crystal, symmetry, system, experiment, theory, calculated energy gap [eV]
Al1 Au1 Pd1, P4/mmm, -, -, DFT (r2SCAN), 0.00
Al1 Ca1 Nb1 O5, Cc, -, -, DFT (r2SCAN), 3.81
cubic spinel ZnIn2O4, -, -, -, revPBE, 1.44
VPS3, C2/m, -, -, r2SCAN+rVV10, 1.58
S1 Se1 Sn3 Te1 (11-20), P3m1, thickness t = 4.2 Å, -, hybrid DFT (HSE06), 1.66
Rb3(CN)(N3)Br, P1, -, -, hybrid DFT (HSE06), 6.05
Bi1 Mn2 N1 U1, P2_1/m, -, -, r2SCAN+rVV10, 0.00
tetragonal KN3, I4/mcm, -, -, DD-r2SCANH, 7.67
stishovite (SiO2), -, -, "optical gap = 8.75 eV (single crystal, 290 K, optical absorption threshold)", HSE06@PBE, 7.51
Nowotny–Juza LiZnAs, -, under 8 GPa pressure, LiZnAs (F-43m) at ambient pressure: band gap = 1.5 eV (direct), PBEsol+U, 0.83
Al1 N2 Y1, P3m1, "biaxial ε_∥ = -1%, (0001) plane", -, HSE06@PBE, 2.88
G-phase Hf6Co16Ge7, -, -, -, DFT (r2SCAN), 0.00